| Formula | Space group | Case | Theory | Remark | Result | observed |
|---|---|---|---|---|---|---|
| non-crystalline Zn₁₅.₄In₁₀.₃Sn₉.₄Mg₇.₇O₅₇.₃ | - | - | r2SCAN+rVV10 | a learned potential made the glass | vibrational entropy (300 K) 2.56 k_B per atom; energy of zero-point motion 63.1 meV per atom | - |
| Mg15CoO16 | R-3m | - | r2SCAN+U, quasi-harmonic to first order, at constant pressure, with the electrons' part, if any | - | heat capacity at constant pressure at room temperature (r2SCAN+U) 608 J/(mol K) | - |
| Fe₄Ru₈Ga₃Ge (iron ruthenium gallium germanide) | R-3m, #166 | - | r2SCAN | - | energy above hull (E_hull) 0.0 meV per atom; cohesion energy 5.32 eV atom⁻¹; electronic DOS g(E_F) 0.53 per eV per atom; unenhanced Sommerfeld coefficient γ 19.8 mJ/(mol K²); theoretical density 10.34 g cm⁻³ | - |
| MoCo8 | I4/mmm | - | PBEsol+DMFT | - | Sommerfeld parameter γ 71.766 mJ/(mol K²) | - |
| ReCoB (rhenium cobalt boride) | Pnma, #62 | - | r2SCAN | - | energy above hull (E_hull) 27 meV per atom; cohesion energy 6.37 eV atom⁻¹; electronic DOS g(E_F) 0.62 per eV per atom; unenhanced Sommerfeld coefficient γ 4.38 mJ/(mol K²); theoretical density 14.48 g cm⁻³; SOC-corrected formation energy -0.200 eV atom⁻¹ | - |
| TiV₂C₂N | C2, #5 | - | PBEsol+DMFT | - | Sommerfeld parameter γ 9.972 mJ/(mol K²) | - |
| Sr₅O(PO₄)₃ | P6₃/m, #176 | - | r2SCAN | - | constant-volume heat capacity at 50 K 86 J/(mol K); constant-volume heat capacity at 100 K 195 J/(mol K); constant-volume heat capacity at 200 K 311 J/(mol K); constant-volume heat capacity at 298 K 376 J/(mol K); constant-volume heat capacity at 600 K 466 J/(mol K); constant-volume heat capacity at 1000 K 500 J/(mol K) | - |
| CaRh₃P₂ (calcium rhodium phosphide) | C2/m, #12 | - | r2SCAN | - | energy above hull (E_hull) 42 meV per atom; cohesion energy 5.20 eV atom⁻¹; electronic DOS g(E_F) 0.34 per eV per atom; unenhanced Sommerfeld coefficient γ 4.74 mJ/(mol K²); theoretical density 7.37 g cm⁻³ | - |
| intermetallic Zr₁₂CuIn₃ | P4/mmm, #123 | - | r2SCAN | - | energy above hull (E_hull) 44 meV per atom; cohesion energy 5.16 eV atom⁻¹; electronic DOS g(E_F) 0.95 per eV per atom; unenhanced Sommerfeld coefficient γ 36.0 mJ/(mol K²); theoretical density 7.19 g cm⁻³ | - |
| intermetallic BaPt | Cmcm, #63 | - | r2SCAN | - | energy above hull (E_hull) 50 meV per atom; cohesion energy 4.70 eV atom⁻¹; electronic DOS g(E_F) 0.08 per eV per atom; unenhanced Sommerfeld coefficient γ 0.40 mJ/(mol K²); theoretical density 9.33 g cm⁻³; SOC-corrected formation energy -0.781 eV atom⁻¹ | - |
| dilanthanum triselenide (La2Se3) | P2₁/m, #11 | - | r2SCAN+rVV10 | - | constant-volume heat capacity at 50 K 54.0 J/(mol K); constant-volume heat capacity at 100 K 96.5 J/(mol K); constant-volume heat capacity at 200 K 116.5 J/(mol K); constant-volume heat capacity at 298 K 121.0 J/(mol K); constant-volume heat capacity at 600 K 124.0 J/(mol K); constant-volume heat capacity at 1000 K 124.5 J/(mol K) | La2Se3 (I-43d): heat capacity = 125.6 J/(mol K) (298.15 K, low-temperature calorimetry) |
| Mg2InBi | P4/mmm | - | r2SCAN+rVV10 | - | energy above hull (E_hull) 119 meV per atom; cohesion energy 2.32 eV atom⁻¹; electronic DOS g(E_F) 0.32 per eV per atom; unenhanced Sommerfeld coefficient γ 3.00 mJ/(mol K²); theoretical density 6.28 g cm⁻³; SOC-corrected formation energy -0.098 eV atom⁻¹ | - |
| intermetallic Zr₆VGa₂ | P-62m, #189 | - | PBEsol+DMFT | - | Sommerfeld parameter γ 20.088 mJ/(mol K²) | - |
| MgCdV₂O₇ (magnesium cadmium vanadium oxide) | C2, #5 | - | r2SCAN | - | Grüneisen constant γ at room temperature 0.652; Cp (300 K) 203.5 J/(mol K); entropy at 298.15 K 231.1 J/(mol K) | - |
| KCa(CO₃)₂ | C2/c, #15 | - | r2SCAN | - | energy above hull (E_hull) 61 meV per atom; cohesion energy 5.47 eV atom⁻¹; electronic DOS g(E_F) 0.34 per eV per atom; unenhanced Sommerfeld coefficient γ 8.1 mJ/(mol K²); theoretical density 2.42 g cm⁻³ | - |
| intermetallic NbRh₂Pt₆ | C2/m, #12 | - | r2SCAN | - | energy above hull (E_hull) 62 meV per atom; cohesion energy 6.05 eV atom⁻¹; electronic DOS g(E_F) 1.06 per eV per atom; unenhanced Sommerfeld coefficient γ 22.50 mJ/(mol K²); theoretical density 17.93 g cm⁻³; SOC-corrected formation energy -0.335 eV atom⁻¹ | - |
| non-crystalline Si₃₆.₇B₄.₁O₁₉N₄₀.₃ | - | - | r2SCAN+rVV10 | a learned potential made the glass | vibrational entropy (300 K) 1.27 k_B per atom; energy of zero-point motion 112 meV per atom | - |
| ScNbSi (scandium niobium silicide) | P4/nmm, #129 | (001) surface plane, 14.6 Å thick layer | PBEsol+DMFT | - | Sommerfeld parameter γ 10.674 mJ/(mol K²) | - |
| intermetallic Sr₆PtBi₂ | P-62m, #189 | - | r2SCAN+rVV10 | - | energy above hull (E_hull) 80 meV per atom; cohesion energy 3.35 eV atom⁻¹; electronic DOS g(E_F) 0.34 per eV per atom; unenhanced Sommerfeld coefficient γ 7.29 mJ/(mol K²); theoretical density 5.85 g cm⁻³; SOC-corrected formation energy -0.783 eV atom⁻¹ | - |
| Ti4Pt5Zn | P4/mmm | - | r2SCAN | - | energy above hull (E_hull) 27 meV per atom; cohesion energy 5.80 eV atom⁻¹; electronic DOS g(E_F) 0.45 per eV per atom; unenhanced Sommerfeld coefficient γ 10.7 mJ/(mol K²); theoretical density 13.53 g cm⁻³; SOC-corrected formation energy -0.925 eV atom⁻¹ | - |
| dichromium boride | I4/mcm, #140 | double counting: fixed, bands: r2scan, kelvin: 600 | r2SCAN+DMFT at 600 K with a fixed double counting, paramagnetic | - | charge gap of the paramagnetic DMFT solution 0.0 eV; m*/m_band (DMFT) 1.23; DMFT Sommerfeld coefficient per mole of formula units 6.3 mJ/(mol K²); maximum single-axis long-lived local moment of the paramagnetic phase from DMFT 0.15 μB; largest equal-time local moment along one axis in DMFT 1.88 μB | Cr2B (Fddd): Sommerfeld coefficient = 11.1 mJ/(mol K²) (from 2 to 10 K, from the heat capacity, on a polycrystal); Cr2B (tetragonal, I4/mcm): band gap = 0 eV (metallic, no gap) |
| intermetallic CaRh₂Al₃ | Cmcm, #63 | - | r2SCAN | - | energy above hull (E_hull) 58 meV per atom; cohesion energy 4.79 eV atom⁻¹; electronic DOS g(E_F) 0.38 per eV per atom; unenhanced Sommerfeld coefficient γ 5.46 mJ/(mol K²); theoretical density 5.00 g cm⁻³ | - |
| intermetallic FePd₆ | C2/m, #12 | - | r2SCAN | - | energy above hull (E_hull) 10 meV per atom; cohesion energy 4.29 eV atom⁻¹; electronic DOS g(E_F) 0.74 per eV per atom; unenhanced Sommerfeld coefficient γ 12.25 mJ/(mol K²); theoretical density 11.26 g cm⁻³ | - |
| HfTaNb2C4 | P2/m | - | r2SCAN | - | energy above hull (E_hull) 10 meV per atom; cohesion energy 7.98 eV atom⁻¹; electronic DOS g(E_F) 0.33 per eV per atom; unenhanced Sommerfeld coefficient γ 6.16 mJ/(mol K²); theoretical density 10.73 g cm⁻³; SOC-corrected formation energy -0.775 eV atom⁻¹ | - |